compound; space group; system; theory; remark; result; observed
RhIn₅; Pmma, No. 51; -; DFT-r2SCAN; -; "⟨V_Bader⟩(Rh) 20.6 Å³; ⟨V_Bader⟩(In) 23.1 Å³"; -
Fe7Ni; Pmmm; -2.25% biaxial strain in the (001) plane, other dimensions held; DFT-PBEsol; -; net magnetization 2.02 Bohr magnetons per atom; -
corundum-type In2O3; R-3c; -; DFT-HSE06; -; calculated smallest direct gap 2.768 eV; In2O3 (Ia-3): optical gap 3.7 eV (roughly, the onset of strong absorption, above a weak onset, at an unstated temperature)
CaZrCo2; P4/mmm; -; DFT-HSE06; doubtful; average volume per atom 19.7 Å³ per atom; -
Li₂MgVO₄; P2/m, No. 10; -; r2SCAN+U; -; "density-of-states mass of conduction electrons 6.6 m_e; Nc at 300 K 4.2e+20 cm^-3; energy offset of the next same-spin conduction band 0.09 eV; effective mass (holes) 4.7 m_e; hole DOS effective mass 16 m_e; effective DOS Nv (T = 300 K) 1.5e+21 cm^-3"; -
Mg2SnO4; I-42d; -; DFT-PBEsol; -; ΔHf -2.21 eV per atom; -
MgNiRh; Imma, No. 74; -; DFT-r2SCAN; -; average volume per atom 14.2 Å³ per atom; -
HfTi₂N₃; Immm, No. 71; -; DFT-r2SCAN; -; "shear modulus G 179 GPa; E 442 GPa; Poisson's ratio σ 0.24; D_calc 8.51 g/cm³; bulk modulus (K) 280 GPa; universal anisotropic index 0.16"; -
NH4AgBr3; P-4m2; -; DFT-r2SCAN; -; "plasma energy 3.10 eV; rms Fermi velocity ⟨v_F²⟩^(1/2) 6.52 ×10⁵ m/s; interconnect figure of merit ρλ 33.8 ×10⁻¹⁶ Ω m²; lowest Drude plasma frequency 3.06 eV; maximum plasma frequency 3.18 eV; ρλ product along the best axis 33.0 ×10⁻¹⁶ Ω m²"; -
C16H24Cl4CuN2; C2; -; r2SCAN+rVV10; -; "magnitude of the Cu quadrupole coupling constant 54.9 MHz; maximum copper nuclear quadrupole resonance (NQR) frequency 27.4 MHz"; -
Mo₅Cr₃; Cmmm, No. 65; -; DFT-r2SCAN; -; "molybdenum 4d occupation number per atom 5.2; centre of gravity of the occupied Mo 4d states with respect to the Fermi energy -2.97 eV; chromium 3d occupation number per atom 5.1; centre of gravity of the occupied Cr 3d states with respect to the Fermi energy -2.28 eV"; -
Cs₂LiScCl₆; R3̄m, No. 166; Zr_Sc defect, site 3b at 0 0 0.5, in the growth that favours it most; r2SCAN+rVV10 with HSE06 band edges; further charges may be stable; energy of defect formation with the Fermi level at the gap centre -1.11 eV; -